K2Mn3V2CO11 (P63/m, Z = 2, 293 K, diffraction) | experimental | cell volume 525 Å³
C11H10N2O (Cc, Z = 4, 273 K, diffraction) | experimental | cell volume 872.3 Å³